In the laboratory, Ti (P63/mmc, 2 atoms per cell) shows a volume of the conventional unit cell of 35.32 Å³.
In the laboratory, MoBr3 (Pmmn, Z = 4, diffraction) shows a volume of the conventional unit cell of 456.5 Å³.